First-principles data

crystal	space group	method	remark	result	measured
CoMoTiV	No. 216	DFT-r2SCAN	-	number of electrons in occupied 3d states per Co atom 7.8; occupied Co 3d band centre relative to EF -2.30 eV	-
Hf2TaSi2	P4/mbm	DFT-r2SCAN	-	(ρλ)_max (worst transport axis) 21.0 ×10⁻¹⁶ Ω m²	-
CaFeIr	No. 74	DFT-r2SCAN	metallic, and in good metals electrons carry most of the heat	K/μ 2.33; longitudinal wave velocity 4.51 km/s; transverse sound velocity 2.35 km/s; vm 2.63 km/s; Debye temp. 303 K; glass limit of κ_lat 0.76 W/m-K	-
CrB-type niobium monoboride	-	AM05	-	a-axis lattice constant 3.272 Å; unit cell dimension b 8.678 Å; cell length c 3.149 Å	a = 3.296, b = 8.722, c = 3.165 Å (polycrystal, 295 K, powder X-ray diffraction, on the paper's own axes)